Computed values

r²SCAN+rVV10 gives In2Sn2Bi (No. 164) a 450 nm reflectance of 86 %, a 550 nm reflectance of 85 %, a 633 nm reflectance of 85 % and a 650 nm reflectance of 85 %.
r²SCAN and r²SCAN+rVV10 gives tetragonal TmAgTe2 an ordinary refractive index of 3.185 and a nc of 3.051.
r²SCAN gives PtTi6N4 (No. 63) a bare plasma frequency ωpl of 3.10 eV, a Fermi velocity vF (rms) of 3.07 ×10⁵ m/s, a ρ0λ product of 17.8 ×10⁻¹⁶ Ω m², a lowest plasma frequency ωp of 2.04 eV, a highest plasma frequency ωp in any direction of 4.18 eV and an electrical resistivity times electron mean free path (ρ·λ) for transport along the best axis of 10.7 ×10⁻¹⁶ Ω m².
G0W0 from r²SCAN gives CaHgSn (No. 186) a G0W0/r2SCAN relative band narrowing at EF of -8 %, a G0W0 occupied bandwidth (r2SCAN starting point) of 8.91 eV and a quasiparticle residue ZF at the Fermi surface in G₀W₀ starting from r2SCAN of 0.74.
r²SCAN gives La4NiN2 (Cmcm) a bulk modulus B of 56 GPa.
HSE06 predicts that ordered AlP0.5Sb0.5 (No. 160) (at 3 GPa) has a computed Eg^dir of 1.264 eV.
r²SCAN+rVV10 predicts that ordered Ga0.5Al0.5F2 (No. 12) has an E_hull of 136 meV per atom, a cohesive energy of the solid of 4.84 eV per atom and a ρ of 3.67 g cm⁻³.
r²SCAN+rVV10 predicts that La6AsS5 (No. 12) has a 450 nm reflectance of 22 %, a 550 nm reflectance of 10 %, a 633 nm reflectance of 32 % and a 650 nm reflectance of 40 %.
r²SCAN predicts that La5Al9 (No. 166) has a computed bandgap energy of 0.00 eV.
r²SCAN predicts that BaSeBr (No. 71) has a mean atomic volume of 37.0 Å³/atom.
r²SCAN+rVV10 gives Ca4AuBiO (I4mm) a hyperbolic window width of 0.00 eV and an average imaginary part of the interband relative permittivity (800–2500 nm) of 14.
r²SCAN predicts that Co4Pt (No. 74) has a Pt magnetic moment of 0.35 μB.
r²SCAN+SOC gives RuPt5 (C2/m) (remark: doubtful: it includes the strain energy of another functional's geometry) an E_f of 0.01 eV per atom.
r²SCAN+rVV10 gives Cs2CuNbTe4 (No. 70) (NM calculation) a mean atomic volume of 38.8 Å³/atom.
r²SCAN predicts that MgNi4P2 (No. 136) has a Fermi-level density of states of 0.45 per eV per atom.
PBEsol gives Co4Pt5 (I4/mmm) a resistivity ρa at T = 300 K of 8.4 μΩ-cm and a c-axis resistivity at 300 K of 6.3 μΩ-cm.
r²SCAN gives YRhSn (Pnma) a Vzz(Y) of -4.18 ×10²¹ V/m², a (Vxx − Vyy)/Vzz at the Y site of 0.73, a Vzz(Rh) of 5.39 ×10²¹ V/m², a (Vxx − Vyy)/Vzz at the Rh site of 0.75, a Vzz(Sn) of 7.82 ×10²¹ V/m² and a (Vxx − Vyy)/Vzz at the Sn site of 0.27.
r²SCAN with spin–orbit coupling gives CB electrons in Ca2InN (No. 63) (remark: The undoped crystal's own electrons and holes change the coefficient by 10 μV/K or more up to 10²¹ per cm³ at 300 K, up to 10²¹ at 600 K and up to 10²¹ at 900 K, and the second set's often at heavier doping and lower temperature too. Those values, of which some even have their sign reversed, hang on the overlap, and on giving electrons and holes the same relaxation time. r2SCAN can close a real gap. HSE06 gives these bands no gap) a 600 K Seebeck coefficient when doped to 1e+18 carriers per cubic centimeter of 14 uV/K, a 600 K Seebeck coefficient when doped to 1e+19 carriers per cubic centimeter of 14 uV/K, a 600 K Seebeck coefficient when doped to 1e+20 carriers per cubic centimeter of 14 uV/K and a 600 K Seebeck coefficient when doped to 1e+21 carriers per cubic centimeter of 5 uV/K.
r²SCAN+rVV10 predicts that Sr3InO (P63/mmc) has a Bader volume averaged over Sr sites of 21.7 Å3, a Bader volume averaged over In sites of 62.1 Å3 and a Bader volume averaged over O sites of 16.0 Å3.
r²SCAN+rVV10 gives C12H12Cl3NO2 (No. 2) a n(C 2p) per atom summed over filled states of 2.6, a barycentre of the filled part of the C 2p band referenced to the valence band edge Ev of -5.25 eV, a n(H 1s) per atom summed over filled states of 0.7, a barycentre of the filled part of the H 1s band referenced to the valence band edge Ev of -4.98 eV, a n(O 2p) per atom summed over filled states of 4.5 and a barycentre of the filled part of the O 2p band referenced to the valence band edge Ev of -3.86 eV.
r²SCAN with HSE06 band edges gives a N self-interstitial (N_i) in ZnWN2 (No. 194) (remark: further charges may be stable) a (0/−) CTL above the VBM of 0.01 eV and a (0/−) CTL below the CBM of 0.95 eV.
r²SCAN+rVV10 predicts that La4PdSe2S (No. 10) has a Vzz(S) of 0.72 ×10²¹ V/m², a (Vxx − Vyy)/Vzz at the S site of 0.45, a S quadrupolar coupling constant CQ (absolute value) of 1.21 MHz and a highest nuclear quadrupole resonance frequency of sulfur of 0.623 MHz.
r²SCAN+rVV10 predicts that Cs2Sc2USe6 (C2/m) has an energy separation to the next valence band of the same spin of 0.00 eV.
perturbation theory (r²SCAN) gives Sr6Sn2NH (Fm-3m) (temperature: 600, bands: hse06, carriers: holes, doping: 19) an electronic contribution to the dielectric constant as entered in AMSET of 14.6.
r²SCAN predicts that molybdenum on an indium phosphide (001) substrate has an energy per unit interface area of 0.71 J/m².
r²SCAN predicts that YAu11Ga (No. 12) has an imaginary part of the dielectric constant due to interband transitions at 0.5 eV of 117, an imaginary part of the dielectric constant due to interband transitions at 0.75 eV of 59, an imaginary part of the dielectric constant due to interband transitions at 1 eV of 42, an imaginary part of the dielectric constant due to interband transitions at 1.25 eV of 31, an imaginary part of the dielectric constant due to interband transitions at 1.5 eV of 22 and an imaginary part of the dielectric constant due to interband transitions at 2 eV of 13.
PBEsol predicts that HgIn4P4S (No. 160) has a conduction-band effective mass of 0.04 m_0.
r²SCAN predicts that Mo3S4 (No. 2) has a NN Mo–S separation of 2.36 Å.
HSE06 gives Al2GeO5 (No. 9) a computed Eg^dir of 5.99 eV and a computed band gap including spin-orbit coupling of 5.99 eV.
r²SCAN+rVV10 gives a neutral As vacancy in In4SbAs3 (P-43m) (As-rich) a defect formation energy of 2.42 eV.
rVV10 predicts that C22H18Cl2N2Pd (P-1) (at 2 GPa) has a mean atomic volume of 9.2 Å³/atom. As measured, C22H18Cl2N2Pd (P-1) at ambient pressure has a volume of 10.53 Å³/atom (200 K, diffraction).
r²SCAN predicts that Sc2Ni9Al (P4/mmm) (remark: metallic, and in good metals electrons carry most of the heat) has a Pugh's ductility index (B/G) of 2.05, a longitudinal acoustic velocity of 6.18 km/s, a shear-wave speed cs of 3.36 km/s, a Debye velocity of 3.75 km/s, a Debye temperature θD of 489 K and a κL,min of 1.4 W/mK.